First-principles data

We ran r2SCAN on Yb2CuOsO6 [C2/m] and found that its E above hull is 81 meV/atom, its cohesive energy Ec is 5.46 eV per atom, its D(EF) is 1.19 per eV per atom, its Sommerfeld constant without mass enhancement is 27.9 mJ/(mol K²), its D_calc is 9.68 g/cm³ and its formation energy per atom including spin-orbit coupling is -2.172 eV per atom.
We ran r2SCAN+rVV10 on Rb5ZnO2Te [P4/mmm] and found that its E above hull is 14 meV/atom, its cohesive energy Ec is 2.77 eV per atom, its D(EF) is 0.10 per eV per atom, its Sommerfeld constant without mass enhancement is 2.07 mJ/(mol K²), its D_calc is 3.62 g/cm³ and its formation energy per atom including spin-orbit coupling is -1.210 eV per atom.
We ran r2SCAN on Mg7Cu [P-6m2] and found that its E above hull is 73 meV/atom, its cohesive energy Ec is 1.95 eV per atom, its D(EF) is 0.32 per eV per atom, its Sommerfeld constant without mass enhancement is 6.08 mJ/(mol K²) and its D_calc is 2.37 g/cm³.
When Y2Rh5As2 [P4/mmm] is calculated with r2SCAN, the E above hull is 48 meV/atom, the cohesive energy Ec is 5.43 eV per atom, the D(EF) is 0.46 per eV per atom, the Sommerfeld constant without mass enhancement is 9.72 mJ/(mol K²) and the D_calc is 9.10 g/cm³.
When CrFe4Ga [Imma] is calculated with r2SCAN, the E above hull is 131 meV/atom, the cohesive energy Ec is 4.12 eV per atom, the D(EF) is 0.61 per eV per atom, the Sommerfeld constant without mass enhancement is 8.64 mJ/(mol K²) and the D_calc is 7.76 g/cm³.
When URu2Zn [P4/mmm] is calculated with r2SCAN, the E above hull is 0.0 meV/atom, the cohesive energy Ec is 5.26 eV per atom, the D(EF) is 0.49 per eV per atom, the Sommerfeld constant without mass enhancement is 4.68 mJ/(mol K²), the D_calc is 13.36 g/cm³ and the formation energy per atom including spin-orbit coupling is -0.437 eV per atom.
When SrCu2As2 [P4/nmm] is calculated with r2SCAN, the E above hull is 0.0 meV/atom, the cohesive energy Ec is 3.67 eV per atom, the D(EF) is 0.33 per eV per atom, the Sommerfeld constant without mass enhancement is 3.90 mJ/(mol K²) and the D_calc is 6.51 g/cm³. Measurements on SrCu2As2 (I4/mmm) find a Sommerfeld coefficient of 2.2 mJ/(mol K²) (below 3.5 K, by relaxation calorimetry, on a single crystal).
We ran r2SCAN on NbMo2Ge6 [C222] and found that its E above hull is 70 meV/atom, its cohesive energy Ec is 4.69 eV per atom, its D(EF) is 0.39 per eV per atom, its Sommerfeld constant without mass enhancement is 8.28 mJ/(mol K²) and its D_calc is 8.63 g/cm³.
When SrAg10Al2 [Fmmm] is calculated with r2SCAN, the E above hull is 17 meV/atom, the cohesive energy Ec is 3.01 eV per atom, the D(EF) is 0.27 per eV per atom, the Sommerfeld constant without mass enhancement is 8.5 mJ/(mol K²) and the D_calc is 8.29 g/cm³.
When SrAg2Si2 [I4/mmm] is calculated with r2SCAN, the E above hull is 9 meV/atom, the cohesive energy Ec is 3.68 eV per atom, the D(EF) is 0.28 per eV per atom, the Sommerfeld constant without mass enhancement is 3.25 mJ/(mol K²) and the D_calc is 5.91 g/cm³. In the lab, it shows a density of 5.94 g/cm³ (ThCr2Si2 type, X-ray density, X-ray diffraction).
We ran r2SCAN on CeCu6O8Cl [Fm-3m] and found that its E above hull is 0.0 meV/atom, its cohesive energy Ec is 4.53 eV per atom, its D(EF) is 0.09 per eV per atom, its Sommerfeld constant without mass enhancement is 3.4 mJ/(mol K²) and its D_calc is 5.72 g/cm³.
When MnNi15Ge4 [P4/mmm] is calculated with r2SCAN, the E above hull is 9 meV/atom, the cohesive energy Ec is 4.65 eV per atom, the D(EF) is 0.56 per eV per atom, the Sommerfeld constant without mass enhancement is 26.2 mJ/(mol K²) and the D_calc is 9.19 g/cm³.
When Y8IrIn2 [C2/m] is calculated with r2SCAN, the E above hull is 86 meV/atom, the cohesive energy Ec is 4.51 eV per atom, the D(EF) is 0.75 per eV per atom, the Sommerfeld constant without mass enhancement is 19.4 mJ/(mol K²), the D_calc is 6.01 g/cm³ and the formation energy per atom including spin-orbit coupling is -0.428 eV per atom.
We ran r2SCAN on Hf3Zr6O [Cmc21] and found that its E above hull is 27 meV/atom, its cohesive energy Ec is 6.20 eV per atom, its D(EF) is 0.54 per eV per atom, its Sommerfeld constant without mass enhancement is 12.7 mJ/(mol K²), its D_calc is 8.66 g/cm³ and its formation energy per atom including spin-orbit coupling is -0.598 eV per atom.
We ran r2SCAN on GdCuPb [P63/mmc] and found that its E above hull is 69 meV/atom, its cohesive energy Ec is 4.00 eV per atom, its D(EF) is 0.20 per eV per atom, its Sommerfeld constant without mass enhancement is 1.44 mJ/(mol K²), its D_calc is 10.29 g/cm³ and its formation energy per atom including spin-orbit coupling is -0.443 eV per atom.
We ran r2SCAN+rVV10 on Cs2CmCl8 [C2/m] and found that its E above hull is 122 meV/atom, its cohesive energy Ec is 3.26 eV per atom, its D(EF) is 0.46 per eV per atom, its Sommerfeld constant without mass enhancement is 1.30 ×10⁻⁴ k_B/K per atom, its D_calc is 3.58 g/cm³ and its net magnetisation is 6 μB per formula unit.
We ran r2SCAN+rVV10 on Y2PIBr [P3m1] and found that its E above hull is 4 meV/atom, its cohesive energy Ec is 4.93 eV per atom, its D(EF) is 0.27 per eV per atom, its Sommerfeld constant without mass enhancement is 3.15 mJ/(mol K²), its D_calc is 4.80 g/cm³ and its formation energy per atom including spin-orbit coupling is -1.893 eV per atom.
We ran r2SCAN on Sr3Ca3Ag4 [Amm2] and found that its E above hull is 9 meV/atom, its cohesive energy Ec is 2.56 eV per atom, its D(EF) is 0.77 per eV per atom, its Sommerfeld constant without mass enhancement is 18.2 mJ/(mol K²) and its D_calc is 4.25 g/cm³.
We ran r2SCAN on HfPdIn2 [P4/mmm] and found that its E above hull is 61 meV/atom, its cohesive energy Ec is 4.25 eV per atom, its D(EF) is 0.33 per eV per atom, its Sommerfeld constant without mass enhancement is 3.08 mJ/(mol K²), its D_calc is 11.03 g/cm³ and its formation energy per atom including spin-orbit coupling is -0.432 eV per atom.
When Co3Pt12Cu [P4/mmm] is calculated with r2SCAN, the E above hull is 0.0 meV/atom, the cohesive energy Ec is 5.53 eV per atom, the D(EF) is 0.85 per eV per atom, the Sommerfeld constant without mass enhancement is 32.0 mJ/(mol K²), the D_calc is 18.51 g/cm³ and the formation energy per atom including spin-orbit coupling is -0.121 eV per atom.
We ran r2SCAN on CrFeRh [I4mm] and found that its E above hull is 135 meV/atom, its cohesive energy Ec is 4.55 eV per atom, its D(EF) is 0.22 per eV per atom, its Sommerfeld constant without mass enhancement is 1.53 mJ/(mol K²) and its D_calc is 8.71 g/cm³.
When La5Sn3Cl [P63/mcm] is calculated with r2SCAN, the E above hull is 0.0 meV/atom, the cohesive energy Ec is 4.64 eV per atom, the D(EF) is 0.42 per eV per atom, the Sommerfeld constant without mass enhancement is 8.91 mJ/(mol K²), the D_calc is 6.40 g/cm³ and the formation energy per atom including spin-orbit coupling is -1.230 eV per atom.
We ran r2SCAN on Ca2Mg3Cu2 [C2/m] and found that its E above hull is 18 meV/atom, its cohesive energy Ec is 2.55 eV per atom, its D(EF) is 0.44 per eV per atom, its Sommerfeld constant without mass enhancement is 7.28 mJ/(mol K²) and its D_calc is 2.92 g/cm³.
We ran r2SCAN on Ca4MgIn5 [P4/mmm] and found that its E above hull is 46 meV/atom, its cohesive energy Ec is 2.70 eV per atom, its D(EF) is 0.42 per eV per atom, its Sommerfeld constant without mass enhancement is 9.8 mJ/(mol K²) and its D_calc is 4.66 g/cm³.